| compound | symmetry | case | theory | bulk modulus K [GPa] | lab value |
|---|---|---|---|---|---|
| tetragonal Hf2 Si1 | I4/mcm, No. 140 | - | DFT-PBEsol | 151 | - |
| trigonal Au2 Ca1 Gd1 Ge2 | P3m1, No. 156 | - | DFT-r2SCAN | 71 | - |
| cubic ordered Mg$_{0.75}$Zn$_{0.25}$O | Pm$\bar{3}$m, No. 221 | - | PET-OMAD-S (machine-learned potential) | 173 | - |
| monoclinic B2 F2 O3 Pb1 | Pc, No. 7 | - | r²SCAN+rVV10 | 65 | - |
| delafossite CuAlO$_2$ | R$\bar{3}$m, No. 166 | - | DFT-PBEsol | 182 | bulk modulus 200 GPa (high-pressure X-ray diffraction) |
| orthorhombic Be1 Co1 Si1 | Imm2, No. 44 | - | DFT-r2SCAN | 197 | - |
| trigonal Os1 Ru2 Ti3 | P$\bar{3}$m1, No. 164 | - | PET-OMAD-S (machine-learned potential) | 215 | - |
| tetragonal ordered Ag$_2$Sb$_{0.5}$As$_{0.5}$ | P4mm, No. 99 | - | PET-MAD-S 1.6 (machine-learned potential) | 72 | - |
| monoclinic Co1 Cu2 Ni5 | Pm, No. 6 | - | EAM (force field) | 163 | - |
| Ga1 Sb1 | - | at 1 GPa | DFT-PBEsol | 57 | Ga1 Sb1 (F-43m) at ambient pressure: bulk modulus 56.4 GPa |
| tetragonal N1 Ta1 | I4$_1$md, No. 109 | - | DFT-PBEsol | 363 | N1 Ta1 (P-6m2): bulk modulus 351 GPa (powder, in situ high-pressure X-ray diffraction) |
| cubic ordered Na$_{0.25}$Li$_{0.75}$Br | Pm$\bar{3}$m, No. 221 | - | DFT-PBE | 24 | - |
| trigonal As4 Ca3 Li2 Zn2 | P$\bar{3}$m1, No. 164 | - | r²SCAN+rVV10 | 57 | - |
| rhombohedral N3 Na1 | R$\bar{3}$m, No. 166 | - | PET-OMat-S (machine-learned potential) | 24 | N3 Na1 (C2/m): bulk modulus 17.56 GPa (equation of state) |
| Ir3Sn | I4/mmm | - | DFT-r2SCAN | 283 | - |
| antiperovskite Sc$_3$InC | Pm$\bar{3}$m, No. 221 | - | PET-OMAD-S (machine-learned potential) | 99 | - |